AlB2-type ZrB2: theory against experiment

Entropy at 300 K: calculated: PET-OMAD-S (machine-learned potential) 38.22 J/(K mol ZrB2); DFT (PBEsol) 34.92 J/(K mol ZrB2); DFT-LDA 34.65 J/(K mol ZrB2); r2SCAN meta-GGA 35.46 J/(K mol ZrB2); DFT (PBE) 36.42 J/(K mol ZrB2) | measured: 35.9 J/(mol K) (standard entropy, 298 K)
Young's modulus: calculated: r2SCAN+rVV10 544 GPa; r2SCAN meta-GGA 538 GPa; BLYP 470 GPa; PET-OMAD-S (machine-learned potential) 463.1 GPa; rev-vdW-DF2 528 GPa; HSE06 hybrid DFT 567.2 GPa; PBE0 579 GPa; DFT (PBEsol) 550.5 GPa; MS2 554 GPa; DFT (PBE) 524 GPa; DFT-LDA 568 GPa; rVV10 511 GPa; r2SCAN+D3 553 GPa; HSEsol 588 GPa | measured: 500 GPa (ceramic, 298 K, hot-pressed, transverse direction, some anisotropy, pulse-echo)
C44: calculated: r2SCANh 265 GPa; HSEsol 283 GPa; DFT (PBEsol) 265.7 GPa; RPBE 240 GPa; MS2 268 GPa; revPBE 243 GPa; r2SCAN meta-GGA 256.3 GPa; DFT (PBE) 250 GPa; DFT-LDA 275.7 GPa; PET-OMat-S (machine-learned potential) 250.6 GPa; r2SCAN+D4 263 GPa; PET-OMAD-S (machine-learned potential) 222.7 GPa; vdW-DF2 217 GPa; PBE0 277 GPa | measured: 247.5 GPa (single crystal, 300 K)
Shear modulus: calculated: PET-OMAD-S (machine-learned potential) 201.2 GPa; LAK 242 GPa; DFT-LDA 250 GPa; PET-OMat-S (machine-learned potential) 223.4 GPa; DFT (PBE) 231 GPa; r2SCAN meta-GGA 238 GPa; PBE0 258 GPa; RPBE 223 GPa; vdW-DF-cx 236 GPa; DFT (PBEsol) 242.8 GPa; HSE06 hybrid DFT 252 GPa; BLYP 205 GPa; r2SCAN0 261 GPa; optB88-vdW 223 GPa | measured: 220 GPa (ceramic); 225 GPa (298 K, common value for TiB2, ZrB2 and HfB2)
Volume: calculated: DFT (PBE) 10.28 Å³/atom; r2SCAN+rVV10 10.24 Å³/atom; PET-MAD (a learned potential that was trained on r2SCAN), at its own relaxed structure and not DFT's 10.26 Å³/atom; optB88-vdW 10.31 Å³/atom; r2SCAN+D3 10.16 Å³/atom; N12 10.07 Å³/atom; DFT (PBEsol) 10.08 Å³/atom; optPBE-vdW 10.39 Å³/atom; DFT-LDA 9.88 Å³/atom; MS2 10.17 Å³/atom; r2SCAN0 10.17 Å³/atom; TPSS 10.2 Å³/atom; HSE06+D3 9.83 Å³/atom; HSE06 hybrid DFT 10.15 Å³/atom | measured: 10.18 Å³/atom (diffraction)
C13: calculated: B3LYP 114 GPa; DFT (PBE) 120.6 GPa; HSE06 hybrid DFT 120.9 GPa; DFT (PBEsol) 129.5 GPa; r2SCAN+D4 123 GPa; rVV10 122 GPa; PET-OMAD-S (machine-learned potential) 129.3 GPa; r2SCAN meta-GGA 121.4 GPa; optB88-vdW 124 GPa; PBE0 120 GPa; optB86b-vdW 127 GPa; PET-OMat-S (machine-learned potential) 123.9 GPa; DFT-LDA 137.4 GPa; vdW-DF3-opt2 128 GPa | measured: 120.5 GPa (single crystal, 300 K)